Simulation summary

Calculations on Cu substituting for Co in Sr2CoGe2O7 in P-421m (1 in 4) with DD-r2SCANH yield a computed gap between filled and empty levels of 2.847 eV, a net spin moment of the cell of 10 μB and a largest spin moment on one atom of 2.603 μB.
With r2SCAN+rVV10, we obtain for C10H14N2O6 in C2 a mean electron effective mass of 5.80 electron masses.
Calculations on K2NaVF6 in R-3m with r2SCAN+U yield an electron mass (in the ab plane) of 30 m_e.
Experimentally, Bi2S3 (orthorhombic, Pnma) has an electronic permittivity of 10.9. Calculations on Bi2S3 in C2/m with r2SCAN shifted to the HSE06 gap + SOC yield a refractive index at long wavelengths of 3.51, an electronic permittivity of 12.3, a refractive index at 589 nm of 4.25, a birefringence at long wavelengths of 0.366, a birefringence at 589 nm of 0.845 and an onset of direct absorption at 1 per μm of 1.35 eV.
Experimentally, CuInS2 (I-42d) has a surface ionisation energy of 5.05 eV. With SOGGA, we obtain for a CuInS2(100) slab in Pnma (19.2 Å film) a surface ionization energy of 5.65 eV.
Calculations on the orthorhombic YGe3(010)/tetragonal Nb3B2(100) interface with r2SCAN+rVV10 yield a work of separation of 3.32 J/m², a shortest distance across of 2.15 Å and a contact potential of 0.782 eV.
Calculations on the (110) surface of MgHgZn2Se4 in I-42m with HSE06, as a correction to r2SCAN+rVV10 yield a surface ionisation energy by HSE06 of 6.30 eV and a surface electron affinity by HSE06 at the most stable face of 4.22 eV.
In the lab, Al on GaN shows a Schottky barrier for electrons of 0.8 eV (chemically cleaned, air-exposed surface, SXPS) and a Schottky barrier for holes of 2.5 eV (chemically cleaned, air-exposed surface, SXPS). Calculations on face-centered cubic Al(100)/hexagonal GaN(10-10) with r2SCAN+rVV10 with HSE06 band edges (remark: this method failed a lab check: a barrier's change between two metals on one substrate) yield an electron barrier of 0.945 eV and a hole barrier of 2.25 eV.
Calculations on NaAgMgGeO4 in Pc with r2SCAN meta-GGA yield a density of 4.47 g/cm³, an energy above competing phases of 31 meV/atom and a cohesive energy of 4.46 eV/atom.
With r2SCAN+rVV10, we obtain for the TiSi2(111) (Fddd)/cubic MnSe(100) interface a shortest distance across of 2.60 Å and an interface dipole of 0.27 eV.
In experiments on unstrained AlP (F-43m), the band gap is 2.45 eV (300 K, indirect). With r2SCAN meta-GGA, we obtain for zinc-blende AlP (+3.6% uniaxial strain along [111]) a computed band gap of 1.80 eV.
Calculations on BaHfBi2 in R-3m (+2% biaxial strain in the (0001) plane, other dimensions held) with LDA (VWN) yield a computed band gap of 0.00 eV.
With DFT (PBEsol), we obtain for FeRh2In in P4/mmm (-4.5% uniaxial strain along [100], other dimensions held) a density of states within about 0.2 eV of the Fermi level of 0.848 states/eV per atom, a mean Fermi velocity of 2.388 10⁵ m/s, a spin polarisation near the Fermi level of -67.79 %, a largest spin moment on one atom of 3.169 μB, an energy relative to the unstrained cell of 22.39 meV/atom and a uniaxial stress, positive in tension of -11.45 GPa.
Calculations on CaHgSn in P63mc with HSE06 hybrid DFT yield a computed band gap of 0.00 eV.
Calculations on Zn2GaO2N in Cmc21 with r2SCAN meta-GGA (remark: signs depend on the cell's orientation) yield a Pockels coefficient (r13) of 1.18 pm/V, a Pockels coefficient (r33) of -1.16 pm/V, a Pockels coefficient (r23) of 1.08 pm/V, a Pockels coefficient (r51) of 0.78 pm/V and a Pockels coefficient (r42) of 0.76 pm/V.
With r2SCAN meta-GGA, we obtain for RbBe2(BO3)F2 in R32 a mean phonon frequency (Rb) of 79 cm-1, a mean phonon frequency (Be) of 704 cm-1, a mean phonon frequency (B) of 938 cm-1, a mean phonon frequency (O) of 571 cm-1 and a mean phonon frequency (F) of 276 cm-1.
With r2SCAN+rVV10, we obtain for TlScSe2 in R-3m (at 300 K) a frequency below which heat is carried (50%) of 51 cm-1 and a frequency below which heat is carried (90%) of 222 cm-1.
Experimentally, CsF (Fm-3m) has a static permittivity of 8.08 (NaCl structure, 300 K). Calculations on rock-salt CsF in Fm-3m with RPBE yield a static dielectric constant of 15.8.
Experiment gives Si (Fd-3m) a volume of 20.02 Å³/atom (300 K, diffraction). Calculations on body-centered cubic Si in Im-3m with DFT (PBEsol) yield a volume of 14.3 Å³ per atom.
Calculations on WNi4Pt4 in I4/mmm with r2SCAN meta-GGA yield an absorption of a small sphere in water (400 to 700 nm) of 9.0 μm²/μm³ and an absorption of a small sphere in water (700 to 1350 nm) of 2.7 μm²/μm³.
With r2SCAN meta-GGA, we obtain for Ta4Co4Ir5 in I4/m a formation energy of -0.44 eV per atom.
Calculations on C13H11NO3S in P-1 with r2SCAN+rVV10 shifted to the HSE06 gap yield a refractive index at long wavelengths of 1.79, an electronic permittivity of 3.22, a refractive index at 589 nm of 1.84, a birefringence at long wavelengths of 0.217, a birefringence at 589 nm of 0.241 and a Abbe number of 23.
Calculations on ThRhSb in F-43m with r2SCAN+rVV10 yield a computed band gap of 0.90 eV.
Calculations on MoO2Br2 in Cc with HSE06 hybrid DFT yield a computed band gap of 2.19 eV.